DFT results

| crystal | space group | case | functional | remark | result | lab value |
|---|---|---|---|---|---|---|
| Si$_{0.62}$Al$_{0.38}$O$_{1.81}$ glass | - | - | HSE06 | a learned potential made the glass | calculated gap with tail states 5.977 eV | - |
| orthorhombic CoMoP$_5$Pd$_3$ | No. 62 | - | r2SCAN+rVV10 | - | energy of formation -0.4 eV per atom | - |
| L21 Ru$_2$SnTi | - | temp. 600 K | r2SCAN | - | median free path (heat carriers) 15 nm; median speed (heat carriers) 2.5 km/s; median lifetime (heat carriers) 6.6 ps | - |
| tetragonal La$_2$O$_5$Re | No. 87 | - | r2SCAN | - | energy of formation -3.1 eV per atom | - |
| orthorhombic Li$_2$MnO$_{12}$P$_4$ | No. 62 | - | r2SCAN+U | - | volume 12 Å³ per atom | volume = 11.62 Å³/atom (296 K, diffraction) |
| TiFe4Al | F-43m | - | r2SCAN | - | wavelength (dip in reflectance) 410 nm; reflectance (dip in reflectance) 52 % | - |
| Ti2Pd3Cu3 | R32 | - | r2SCAN | - | permittivity at 633 nm (ε1) 0.90; permittivity at 633 nm (ε2) 26 | - |
| NiAs-type scandium monotelluride | - | - | r2SCAN | - | volume 26 Å³ per atom | - |
| monoclinic Bi$_2$F$_8$Fe | No. 12 | - | r2SCAN | - | energy of formation -2.5 eV per atom | - |
| monoclinic AuSiSr$_2$ | No. 11 | - | r2SCAN | - | nearest neighbours (Au–Si) 2.58 Å; nearest neighbours (Sr–Au) 3.16 Å | - |
| B1 zirconium(III) nitride | - | - | GW (G0W0 from PBEsol) | - | density of states within about 0.2 eV of the Fermi level 0.315 states/eV per atom; mean Fermi velocity 10.74 10⁵ m/s | - |
| A15 GeMo$_3$ | - | - | r2SCAN | doubtful | density of states within about 0.2 eV of the Fermi level 0.441 states/eV per atom | - |